When antifluorite Na₂S is calculated with PET-OMat-S (machine-learned potential), the shear modulus (Hill average) is 14.43 GPa, the Young's modulus (Hill average) is 37.30 GPa, the elastic constant C11 is 50.56 GPa, the elastic constant C12 is 19.65 GPa and the elastic constant C44 is 13.78 GPa. Experiment gives it a C11 of 81.4 GPa (antifluorite), a C12 of 33.4 GPa (antifluorite) and a C44 of 21.3 GPa (antifluorite). We ran DFT-r2SCAN on orthorhombic Mn₃Fe₂B₂ (space group Amm2) and found that its largest atomic moment is 3.14 μB, its magnetisation is 0.00 T, its size of the spin polarisation at Fermi level is 0.0 % and its lead of parallel spins over the best other order is -26 meV per magnetic atom. We ran DFT-r2SCAN on hexagonal close-packed Li (+3% uniaxial strain along [0001], other dimensions held) and found that its phonon-limited resistivity at 300 K is 8.7 μΩ cm. As measured, unstrained Li (bcc, Im-3m) has a resistivity of 9.35 μΩ cm (295 K). When monoclinic Sr₃Fe₃O₈ (space group Cm) is calculated with DFT-r2SCAN, the density is 5.31 g/cm³, the energy above competing phases is 21 meV/atom and the cohesive energy is 5.35 eV/atom. When hexagonal close-packed Mg (+3% biaxial strain in the (10-10) plane) is calculated with PBE+rVV10L, the lowest optical phonon at the zone centre (negative if imaginary) is 108.3 cm⁻¹. We ran DFT-HSE06 on rhombohedral CsVCl₆ (space group R3̄m) and found that its theoretical band gap is 1.61 eV. We ran DFT-r2SCAN on cubic Ba₂ScVO₆ (space group Fm3̄m) and found that its net moment is 0.00 μB/atom. When orthorhombic SrLa₃Si₄ (space group Amm2) is calculated with DFT-r2SCAN, the density is 4.85 g/cm³ and the cohesive energy is 4.76 eV/atom. When monoclinic RuReO₄ (space group Pc) is calculated with DFT-PBEsol, the density is 9.25 g/cm³ and the states at Fermi level is 0.45 per eV per atom. When defect chalcopyrite CdAl₂Se₄ (space group I4̄) is calculated with DFT-HSE06, the theoretical least direct gap is 3.09 eV. Experimentally, CdAl2Se4 (I-4) has a band gap of 3.08 eV (13 K, optical energy gap). We ran DFT-PBEsol on LiCo2Ge (space group Fm-3m) and found that its energy of formation is -0.23 eV/atom. We ran PBEsol, harmonic on tetragonal Li₂SrAs₂ (space group I4/mmm) and found that its lowest optical phonon at Γ (negative if imaginary) by PBEsol is 73 cm⁻¹, its highest phonon at Γ without the LO shift by PBEsol is 391 cm⁻¹, its lowest phonon among the waves that double the cell (negative if imaginary) by PBEsol is 47 cm⁻¹, its most imaginary phonon (negative, or 0 if there is none) by PBEsol is 0 cm⁻¹, its top of the phonon spectrum by PBEsol is 401 cm⁻¹ and its mean phonon frequency by PBEsol is 210 cm⁻¹. We ran r2SCAN+rVV10 on PtS2 (space group P63mc) and found that its density is 7.43 g/cm³, its energy above competing phases is -95 meV/atom and its cohesive energy is 4.53 eV/atom. As measured, PtS2 (P-3m1) has a cohesive energy of 4.25 eV per atom (heats of formation). As measured, PtS2 (hexagonal, P-3m1) has a density of 7.85 g/cm³ (298 K). When TiNi2Pt (space group Fm-3m) is calculated with SevenNet-0 (machine-learned potential), the lowest optical phonon at the zone centre (negative if imaginary) is 95.33 cm⁻¹. When orthorhombic Cs₂Cu₂SnS₄ (space group Fddd) is calculated with DFT-r2SCAN, the net moment is 0.00 μB/atom. We ran r2SCAN+rVV10 on WO3 (space group P63cm) and found that its density is 6.42 g/cm³, its energy above competing phases is 25 meV/atom and its cohesive energy is 6.54 eV/atom. Experimentally, WO3 (P21/c) has a density of 7.16 g/cm³ (specific gravity) and a cohesive energy of 2439.8 kJ/mol, or 6.3217 eV per atom (enthalpy of atomisation at 298.15 K). When trigonal CsY₃Zn₄Te₂ (space group P3̄m1) is calculated with DFT-r2SCAN, the theoretical band gap is 0.00 eV. When a nanosheet of rhombohedral BiSbSeTe₂ (space group R3m) (2 layers) is calculated with PBE+D3(BJ), the cleavage energy is 0.45 J/m2. When orthorhombic K₂CoSe₂ (space group Immm) is calculated with DFT-PBEsol, the density is 3.90 g/cm³ and the states at Fermi level is 0.29 per eV per atom. We ran DFT-HSE06 on tetragonal InSbO₄ (space group P4̄2₁m) and found that its theoretical band gap is 2.63 eV. We ran DFT-PBEsol on tetragonal ZrVN (space group P4/nmm) (on the lattice of TaVN) and found that its resistivity times mean free path, ρλ (along c) is 11.01 10⁻¹⁶ Ω m². When cubic CrRh₆ZnC (space group F4̄3m) is calculated with DFT-PBE, the net moment is 0.21 μB/atom. We ran DFT-PBEsol on rhombohedral ordered Ge₀.₂₅Si₀.₇₅ (space group R3m) and found that its transverse speed of sound in a polycrystal is 4.351 km/s and its elastic Debye temperature is 522.5 K. We ran DFT-PBEsol on VWO4 (space group I-4m2) and found that its lowest optical phonon at the zone centre (negative if imaginary) is 152.0 cm⁻¹.